First-principles data

Y5Si3/Si (001) interface, with Zn segregation / r²SCAN / interface energy per unit area: 0.24 J m⁻²
double perovskite Sr2AlTaO6 in Fm-3m / r2SCAN shifted to the HSE06 gap / long-wavelength refractive index: 1.98 / high-frequency dielectric constant: 3.90 / refractive index at 589 nm: 2.01 / constringence: 40 / direct optical absorption onset E_onset at 1 μm⁻¹: 5.52 eV / theoretical excess of the optical onset over the energy gap: 0.29 eV
Sc3Ni8Rh in R3m / r²SCAN / Sc 3d orbital occupancy per atom: 1.9 / EF-referenced center of mass of the occupied Sc 3d partial DOS: -2.39 eV / Ni 3d orbital occupancy per atom: 8.8 / EF-referenced center of mass of the occupied Ni 3d partial DOS: -2.05 eV / Rh 4d orbital occupancy per atom: 8.5 / EF-referenced center of mass of the occupied Rh 4d partial DOS: -2.21 eV
Pd12Cu3Sn in P4/mmm / r²SCAN / Pd-4d N(EF) per eV per Pd atom: 1.16 / Cu-3d N(EF) per eV per Cu atom: 0.22 / Sn-5s N(EF) per eV per Sn atom: 0.16 / Sn-5p N(EF) per eV per Sn atom: 0.25
NaNbO3 in R3c, at 600 K / r²SCAN / median heat-carrier MFP: 3.0 nm / median vg of heat-carrying phonons: 3.1 km s⁻¹ / median heat-carrier lifetime: 1.0 ps
BaAgSn in P-6m2 / OFR2 / average Fermi velocity: 5.008 10⁵ m/s
AlB2-type CrB2 / HISS / DOS near EF (about ±0.4 eV): 0.160 states/eV per atom / spin polarisation of the electronic states near the Fermi level: 13.02 % / maximum atom-resolved spin moment: 2.421 μ_B; vs experimental value: ordered moment 0.5 μB (hexagonal C32 (AlB2-type), single crystal, for Cr, neutron scattering)
C4H4GaI3N2 in P-1, biaxially strained by +1.6% in the (001) plane, cell otherwise fixed / rVV10 / E_strain: 0.733 meV/atom / half-trace of the in-plane stress tensor (compression negative): 0.363 GPa